MnMgP4O12 [C2/c]
functional: r2SCAN+U
m_e* (DOS): 0.52 m_0
effective density of states in the conduction band at 300 K: 9.5e+18 per cm³
energy separation to the next conduction band of the same spin: 0.46 eV
m*_DOS,h: 24 m_0
300 K effective density of valence-band states N_V: 2.9e+21 per cm³
energy separation to the next valence band of the same spin: 0.14 eV

C12H11BrN2O2S [P-1]
functional: r2SCAN+rVV10
m_e* (DOS): 7.1 m_0
effective density of states in the conduction band at 300 K: 4.8e+20 per cm³
CB1–CB2 separation: 0.18 eV
effective mass of a hole (m*_h): 3.7 m_0
m*_DOS,h: 6.1 m_0
300 K effective density of valence-band states N_V: 3.8e+20 per cm³

C10H13ClN4O5S2 [P-1]
functional: r2SCAN+rVV10
m_e* (DOS): 7.3 m_0
effective density of states in the conduction band at 300 K: 5e+20 per cm³
CB1–CB2 separation: 0.00 eV
effective mass of a hole (m*_h): 25 m_0
m*_DOS,h: 15 m_0
300 K effective density of valence-band states N_V: 1.4e+21 per cm³

BiBa3Na3As2 [P-62m]
functional: r2SCAN+rVV10
m_e* (DOS): 0.34 m_0
effective density of states in the conduction band at 300 K: 4.9e+18 per cm³
CB1–CB2 separation: 0.17 eV
effective mass of a hole (m*_h): 0.56 m_0
m*_DOS,h: 0.63 m_0
300 K effective density of valence-band states N_V: 1.3e+19 per cm³

V2PdNiO8 [P-3m1]
functional: r2SCAN+U
m_e* (DOS): 16 m_0
effective density of states in the conduction band at 300 K: 1.7e+21 per cm³
energy separation to the next conduction band of the same spin: 0.00 eV
E_CBM(opposite spin) − E_CBM: 0.02 eV
effective mass of a hole (m*_h): 2.1 m_0
m*_DOS,h: 2.6 m_0

Au2SrF12 [P-4m2]
functional: r2SCAN+rVV10
m_e* (DOS): 2.8 m_0
effective density of states in the conduction band at 300 K: 1.2e+20 per cm³
CB1–CB2 separation: 0.00 eV
effective mass of a hole (m*_h): 4.2 m_0
m*_DOS,h: 11 m_0
300 K effective density of valence-band states N_V: 9.3e+20 per cm³

SnPa2CoO8 [Cmmm]
functional: r2SCAN+U
m_e* (DOS): 13 m_0
effective density of states in the conduction band at 300 K: 1.1e+21 per cm³
energy separation to the next conduction band of the same spin: 0.00 eV
effective mass of a hole (m*_h): 6.2 m_0
m*_DOS,h: 8.5 m_0
300 K effective density of valence-band states N_V: 6.2e+20 per cm³

LaZnSbO [P4/nmm]
functional: r2SCAN meta-GGA
m_e* (DOS): 0.31 m_0
effective density of states in the conduction band at 300 K: 4.4e+18 per cm³
CB1–CB2 separation: 1.23 eV
effective mass of a hole (m*_h): 0.35 m_0
m*_DOS,h: 1.7 m_0
300 K effective density of valence-band states N_V: 5.8e+19 per cm³

C18H22CuN4O8S2 [P-1]
functional: r2SCAN+rVV10
m_e* (DOS): 3.9 m_0
effective density of states in the conduction band at 300 K: 1.9e+20 per cm³
energy separation to the next conduction band of the same spin: 0.56 eV
E_CBM(opposite spin) − E_CBM: 0.00 eV
effective mass of a hole (m*_h): 8.1 m_0
m*_DOS,h: 7.2 m_0

UB12H12 [P31c]
functional: r2SCAN meta-GGA
m_e* (DOS): 11 m_0
effective density of states in the conduction band at 300 K: 9.3e+20 per cm³
energy separation to the next conduction band of the same spin: 0.00 eV
effective mass of a hole (m*_h): 11 m_0
m*_DOS,h: 9.9 m_0
300 K effective density of valence-band states N_V: 7.8e+20 per cm³

Cd2AgTeO6 [P1]
functional: r2SCAN meta-GGA
m_e* (DOS): 9.2 m_0
effective density of states in the conduction band at 300 K: 7e+20 per cm³
energy separation to the next conduction band of the same spin: 1.14 eV
effective mass of a hole (m*_h): 4.2 m_0
m*_DOS,h: 8.0 m_0
300 K effective density of valence-band states N_V: 5.6e+20 per cm³

PuY3Li4Te8 [R-3m]
functional: r2SCAN+rVV10
m_e* (DOS): 6.0 m_0
effective density of states in the conduction band at 300 K: 3.7e+20 per cm³
energy separation to the next conduction band of the same spin: 0.00 eV
E_CBM(opposite spin) − E_CBM: 0.46 eV
effective mass of a hole (m*_h): 0.50 m_0
m*_DOS,h: 0.35 m_0

Cs3ScSe3 [C2/m]
functional: r2SCAN+rVV10
m_e* (DOS): 2.4 m_0
effective density of states in the conduction band at 300 K: 9.6e+19 per cm³
CB1–CB2 separation: 0.43 eV
effective mass of a hole (m*_h): 3.1 m_0
m*_DOS,h: 3.6 m_0
300 K effective density of valence-band states N_V: 1.7e+20 per cm³

Sn5(PO4)6 [R-3]
functional: r2SCAN meta-GGA
m_e* (DOS): 1.4 m_0
effective density of states in the conduction band at 300 K: 4.2e+19 per cm³
CB1–CB2 separation: 0.42 eV
effective mass of a hole (m*_h): 3.2 m_0
m*_DOS,h: 5.6 m_0
300 K effective density of valence-band states N_V: 3.4e+20 per cm³

HfCuNS [R-3m]
functional: r2SCAN meta-GGA
m_e* (DOS): 2.9 m_0
effective density of states in the conduction band at 300 K: 1.2e+20 per cm³
CB1–CB2 separation: 1.08 eV
effective mass of a hole (m*_h): 1.5 m_0
m*_DOS,h: 3.0 m_0
300 K effective density of valence-band states N_V: 1.3e+20 per cm³

CuP4O11 [P-1]
functional: r2SCAN meta-GGA
m_e* (DOS): 14 m_0
effective density of states in the conduction band at 300 K: 1.4e+21 per cm³
energy separation to the next conduction band of the same spin: 0.00 eV
E_CBM(opposite spin) − E_CBM: 3.16 eV
m*_DOS,h: 12 m_0
300 K effective density of valence-band states N_V: 1e+21 per cm³

FeGeSbO6 [P-31c]
functional: r2SCAN+U
m_e* (DOS): 19 m_0
effective density of states in the conduction band at 300 K: 2.1e+21 per cm³
energy separation to the next conduction band of the same spin: 0.00 eV
effective mass of a hole (m*_h): 3.2 m_0
m*_DOS,h: 7.9 m_0
300 K effective density of valence-band states N_V: 5.6e+20 per cm³

ReTl2Br6 [Fm-3m]
functional: r2SCAN+rVV10
m_e* (DOS): 1.4 m_0
effective density of states in the conduction band at 300 K: 3.9e+19 per cm³
energy separation to the next conduction band of the same spin: 0.16 eV
effective mass of a hole (m*_h): 2.2 m_0
m*_DOS,h: 3.3 m_0
300 K effective density of valence-band states N_V: 1.5e+20 per cm³

C5H9NO6S [P-1]
functional: r2SCAN+rVV10
m_e* (DOS): 6.2 m_0
effective density of states in the conduction band at 300 K: 3.9e+20 per cm³
CB1–CB2 separation: 0.28 eV
effective mass of a hole (m*_h): 9.7 m_0
m*_DOS,h: 6.8 m_0
300 K effective density of valence-band states N_V: 4.5e+20 per cm³

AgSbO3 [Fd-3m]
functional: r2SCAN meta-GGA
m_e* (DOS): 0.26 m_0
effective density of states in the conduction band at 300 K: 3.3e+18 per cm³
CB1–CB2 separation: 2.33 eV
effective mass of a hole (m*_h): 5.2 m_0
m*_DOS,h: 18 m_0
300 K effective density of valence-band states N_V: 1.9e+21 per cm³

Ag2HgF6 [P-1]
functional: r2SCAN+rVV10
m_e* (DOS): 6.7 m_0
effective density of states in the conduction band at 300 K: 4.4e+20 per cm³
energy separation to the next conduction band of the same spin: 0.04 eV
effective mass of a hole (m*_h): 2.1 m_0
m*_DOS,h: 5.7 m_0
300 K effective density of valence-band states N_V: 3.4e+20 per cm³

CrCuO2 [P63/mmc]
functional: r2SCAN+U
m_e* (DOS): 3.3 m_0
effective density of states in the conduction band at 300 K: 1.5e+20 per cm³
energy separation to the next conduction band of the same spin: 0.00 eV
effective mass of a hole (m*_h): 3.3 m_0
m*_DOS,h: 9.2 m_0
300 K effective density of valence-band states N_V: 7e+20 per cm³

SnGa5Y3O14 [P321]
functional: r2SCAN meta-GGA
m_e* (DOS): 0.39 m_0
effective density of states in the conduction band at 300 K: 6.1e+18 per cm³
CB1–CB2 separation: 1.99 eV
effective mass of a hole (m*_h): 6.9 m_0
m*_DOS,h: 12 m_0
300 K effective density of valence-band states N_V: 1e+21 per cm³

MgGeTeO6 [P-31c]
functional: r2SCAN meta-GGA
m_e* (DOS): 0.39 m_0
effective density of states in the conduction band at 300 K: 6.2e+18 per cm³
CB1–CB2 separation: 1.04 eV
effective mass of a hole (m*_h): 5.4 m_0
m*_DOS,h: 13 m_0
300 K effective density of valence-band states N_V: 1.2e+21 per cm³

MoS2 [P63/mmc]
functional: r2SCAN+rVV10
m_e* (DOS): 3.4 m_0
effective density of states in the conduction band at 300 K: 1.6e+20 per cm³
CB1–CB2 separation: 0.00 eV
effective mass of a hole (m*_h): 1.0 m_0
m*_DOS,h: 1.0 m_0
300 K effective density of valence-band states N_V: 2.6e+19 per cm³
measured: hole mass = 0.8 m_e (2H, in the basal plane, 20 K, ARPES)

Ni2ZnO4 [P1]
functional: r2SCAN+U
m_e* (DOS): 1.4 m_0
effective density of states in the conduction band at 300 K: 4.1e+19 per cm³
energy separation to the next conduction band of the same spin: 0.06 eV
E_CBM(opposite spin) − E_CBM: 0.53 eV
effective mass of a hole (m*_h): 3.5 m_0
m*_DOS,h: 2.3 m_0

CdRh2S4 [Fd-3m]
functional: r2SCAN meta-GGA
m_e* (DOS): 1.2 m_0
effective density of states in the conduction band at 300 K: 3.1e+19 per cm³
CB1–CB2 separation: 0.00 eV
effective mass of a hole (m*_h): 1.9 m_0
m*_DOS,h: 8.7 m_0
300 K effective density of valence-band states N_V: 6.4e+20 per cm³

Sc2CeLi3Te6 [C2/m]
functional: r2SCAN+rVV10
m_e* (DOS): 1.2 m_0
effective density of states in the conduction band at 300 K: 3.5e+19 per cm³
energy separation to the next conduction band of the same spin: 0.00 eV
m*_DOS,h: 23 m_0
300 K effective density of valence-band states N_V: 2.8e+21 per cm³
energy separation to the next valence band of the same spin: 0.59 eV

FeS2O8 [P1]
functional: r2SCAN+U
m_e* (DOS): 7.0 m_0
effective density of states in the conduction band at 300 K: 4.6e+20 per cm³
energy separation to the next conduction band of the same spin: 0.02 eV
E_CBM(opposite spin) − E_CBM: 1.87 eV
effective mass of a hole (m*_h): 11 m_0
m*_DOS,h: 5.9 m_0

AuCuRbBr6 [P1]
functional: r2SCAN+rVV10
m_e* (DOS): 6.5 m_0
effective density of states in the conduction band at 300 K: 4.2e+20 per cm³
energy separation to the next conduction band of the same spin: 0.30 eV
E_CBM(opposite spin) − E_CBM: 0.34 eV
effective mass of a hole (m*_h): 5.2 m_0
m*_DOS,h: 4.4 m_0

GaZn3B6PO12 [R3m]
functional: r2SCAN meta-GGA
m_e* (DOS): 0.59 m_0
effective density of states in the conduction band at 300 K: 1.1e+19 per cm³
CB1–CB2 separation: 1.12 eV
effective mass of a hole (m*_h): 3.5 m_0
m*_DOS,h: 14 m_0
300 K effective density of valence-band states N_V: 1.3e+21 per cm³

C2H9N4O4P [Cc]
functional: r2SCAN+rVV10
m_e* (DOS): 13 m_0
effective density of states in the conduction band at 300 K: 1.2e+21 per cm³
CB1–CB2 separation: 0.00 eV
effective mass of a hole (m*_h): 8.5 m_0
m*_DOS,h: 11 m_0
300 K effective density of valence-band states N_V: 8.7e+20 per cm³